compound & symmetry & case & theory & remark & result & experimental value \\
\hline
WMoTeSe3 & No. 187 & temp. 300 K & r2SCAN+rVV10 & - & single-grain lattice thermal conductivity κ_l (a axis, 100 nm grain) 19 W m⁻¹ K⁻¹; lattice thermal conductivity along the b axis within a single 100 nm grain 19 W m⁻¹ K⁻¹; single-grain lattice thermal conductivity κ_l (c axis, 100 nm grain) 0.40 W m⁻¹ K⁻¹ & - \\
strontium bismuth copper oxide SrBi4Cu3O12 & No. 204 & - & r2SCAN meta-GGA & - & abs(m_spin) on Cu (SOC) 0.49 μ_B & - \\
clathrate-I Ba4Au3Si20 & - & - & r2SCAN meta-GGA & metallic, and in good metals electrons carry most of the heat & ratio of bulk modulus to shear modulus 1.92; longitudinal wave speed c_L 5.41 km s⁻¹; shear wave velocity 3.00 km s⁻¹; v_m 3.34 km s⁻¹; Θ_D 359 K; minimum lattice thermal conductivity κ_min 0.83 W m⁻¹ K⁻¹ & - \\
barium zinc fluoride Ba2ZnF7 & No. 15 & - & r2SCAN meta-GGA & - & 5p orbital population per Ba atom (occupied states) 5.9; occupied Ba 5p band center relative to the Fermi level -8.43 eV; 3d orbital population per Zn atom (occupied states) 9.8; occupied Zn 3d band center relative to the Fermi level -4.20 eV; 2p orbital population per F atom (occupied states) 5.7; occupied F 2p band center relative to the Fermi level -1.40 eV & - \\
Mn-Pt-Al compound Mn2PtAl & No. 119 & - & r2SCAN meta-GGA & - & N(E_F) 0.44 per eV per atom & - \\
Fe2(C2O4)(HPO4)2·2H2O & No. 2 & temp. 300 K & r2SCAN+U+rVV10 & - & median mean free path of heat-carrying phonons 25 nm; κ-weighted median phonon speed 2.9 km s⁻¹ & - \\
zirconium aluminum arsenide Zr4AlAs & No. 124 & - & r2SCAN meta-GGA & - & elastic constant C11 190 GPa; elastic constant C12 69.7 GPa; elastic constant C13 81.3 GPa; elastic constant C33 213 GPa; elastic constant C44 101 GPa; elastic constant C66 71.0 GPa & - \\
Sc2S3 (scandium(III) sulfide) & No. 167 & - & r2SCAN meta-GGA & - & EFG V_zz (Sc) -0.078 ×10²¹ V/m²; η_Q(Sc) 0.00; magnitude of e²qQ/h at the Sc site 0.418 MHz; highest-frequency Sc NQR line 0.089 MHz; EFG V_zz (S) -3.08 ×10²¹ V/m²; η_Q(S) 0.16 & - \\
P21/c La2Si2O7(001) on Fm-3m CaS(100) & - & - & r2SCAN+rVV10 & - & W_sep 0.659 J/m²; shortest film–substrate distance 2.33 angstrom & - \\
amorphous Si0.71Sr0.19La0.1O1.76 & - & - & r2SCAN+rVV10 & a learned potential made the glass; this method failed its lab check; its conductivities tend to be low & thermal conductivity (Allen-Feldman, 300 K) 0.652 W m⁻¹ K⁻¹; α(300 K) 0.350 mm²/s & - \\
Ba6NSe2I3 & No. 12 & - & r2SCAN+rVV10 & - & cell volume per atom 36.2 Å³/atom & - \\
InSiSe3 & No. 162 & - & HSE06 hybrid DFT & - & E_f -0.59 eV per atom & - \\
Ti3Si4 & Cmcm & - & r2SCAN meta-GGA & - & E_f -0.58 eV per atom & - \\
wurtz-kesterite copper zinc silicon sulfide & - & missing silicon atom, in the growth limit that most favours this defect & r2SCAN with HSE06 band edges & - & formation energy in the +1 charge state with the Fermi level at the valence band maximum 3.11 eV; formation energy in the -4 charge state with the Fermi level at the valence band maximum 10.67 eV & - \\
SrLi2SiTe4 & No. 113 & - & r2SCAN meta-GGA & - & calculated electronic band gap 0.00 eV & - \\
La2MgVO6 & P21/c & - & r2SCAN+U shifted to the HSE06 gap & - & E_onset (direct absorption, α = 1/μm) 3.16 eV; calculated onset–gap separation (E_onset − E_gap) 0.36 eV; E_onset (direct absorption, α = 10/μm) 4.67 eV; α_dir(589 nm) 0.00 per μm; photovoltaic efficiency limit of a 0.5 μm film from direct optical transitions 1.5 % & - \\
barium strontium silver selenide Ba3SrAg4Se6 & No. 8 & - & PET-OMAD-S (machine-learned potential) & - & wavenumber of the lowest-lying optical phonon at the Brillouin zone centre (negative if imaginary) 38.25 1/cm & - \\
Bi2Te3 & Fdd2 & -1% biaxial strain in the (100) plane & GFN1-xTB (tight binding) & doubtful: it relaxed to a cell whose proportions differ from the given one's by over 8% & E(ε) − E(0) 0.892 meV/atom; average of the two in-plane principal stresses (tension taken as positive) -0.504 GPa & - \\
BaFe2(PO4)2 & No. 152 & - & r2SCAN+U & - & average electron effective mass 1.00 m0 & - \\
CaLa2Zn & P4mm & - & r2SCAN meta-GGA & - & E_f -0.12 eV per atom & - \\
Ti3Cu6Al & Amm2 & Co substituting for Cu (site 6 of 6), 16.7% Co & DFT-LDA & - & DOS near E_F (about ±0.4 eV) 0.700 states/eV per atom; total magnetization of the cell 0.000 μ_B; largest single-site spin moment (m_max) 0.000 μ_B & - \\
barium gallium oxide BaGa4O7 & No. 31 & - & r2SCAN meta-GGA & - & upper limit of the phonon spectrum 797 1/cm; highest zone-centre LO frequency 797 1/cm; average phonon frequency 357 1/cm; Debye temperature from the first moment of the phonon density of states 685 K; maximum phonon gap 97 1/cm; vibrational zero-point energy 66.4 meV/atom & - \\
orthorhombic LuFeO3 & Pnma & - & HSE06 hybrid DFT & - & maximum absolute site-projected moment within Fe spheres 3.98 μ_B & LuFeO3 (P63cm): ordered moment = 2.84 μB (for Fe, at 6 K, by neutron diffraction, on a bulk sol-gel sample) \\
Hg2(AsO4)F & C2/c & Li on Hg's site, site 8f at 0.15 0.39 0.84 & r2SCAN with HSE06 band edges & further charges may be stable & number of singly occupied orbitals in the 0 charge state 1; number of singly occupied orbitals in the -1 charge state 0.00 & - \\
Co-Cu-Al compound CoCu2Al2 & No. 107 & (110) facet, 6.3 Å thick layer & PBEsol+DMFT & - & largest long-lived d-shell local moment in the paramagnetic state 0.785 μ_B; largest instantaneous d-shell magnetic moment 1.536 μ_B; quasiparticle mass enhancement factor m*/m_b 1.883 & - \\
Mo-Rh compound Mo3Rh & No. 223 & - & HSE06 hybrid DFT & - & DOS near E_F (about ±0.2 eV) 1.016 states/eV per atom; G_VRH 109.5 GPa; VRH-averaged elastic modulus E 291.8 GPa; elastic stiffness coefficient c11 538.3 GPa; elastic stiffness coefficient c12 165.5 GPa; elastic stiffness coefficient c44 75.54 GPa & - \\
Ti5ZnGa3 & P63/mcm & - & r2SCAN meta-GGA & - & largest atom-resolved magnetic moment 0.51 μ_B; volume magnetization μ_0M 0.00 T; magnitude of the spin polarization at the Fermi level 0.00 %; min(E_non-FM) − E_FM -5 meV per magnetic atom & - \\
Ba6TeSe3S2 & C2/m & - & r2SCAN+rVV10 and r2SCAN & - & hole Fröhlich parameter α_h 2.59; binding energy E_pol of a hole polaron 63 meV; hole effective mass including the polaron correction 1.1 m0; average longitudinal optical (LO) phonon energy 23 meV & - \\
magnesium cadmium zinc sulfide Mg2CdZnS4 & No. 121 & - & r2SCAN meta-GGA & - & Mg RMS displacement per axis at 298 K 0.110 angstrom; Cd RMS displacement per axis at 298 K 0.119 angstrom; Zn RMS displacement per axis at 298 K 0.110 angstrom; S RMS displacement per axis at 298 K 0.103 angstrom & - \\
Ca-Ag-Zn compound Ca2Ag2Zn3 & No. 12 & - & r2SCAN meta-GGA & - & (ρλ)_max (worst transport axis) 19.3 ×10⁻¹⁶ Ω m² & - \\
SeO2 & P42/mbc & - & r2SCAN+rVV10 and r2SCAN & - & electron–LO-phonon coupling constant α_e 1.83; electron polaron binding energy 123 meV; electron-polaron mass m_pol 1.1 m0; hole Fröhlich parameter α_h 2.74; binding energy E_pol of a hole polaron 187 meV; hole effective mass including the polaron correction 2.8 m0 & - \\
cadmium beryllium selenide CdBe3Se4 & No. 121 & carriers: holes & PBEsol, with the gap widened to HSE06's & - & electronic dielectric constant with a scissor shift to the HSE06 band gap 5.8; static permittivity ε_s (HSE06-corrected band gap) 8.4 & - \\